First-principles data

Formula, Functional, Mean atomic volume [Å3/atom], measured
BaNiO3-type BaZrSe3, r²SCAN, 29.0, -
cubic Laves phase SrPd2, DFT-LDA, 19.0, volume 19.97 Å³/atom (diffraction)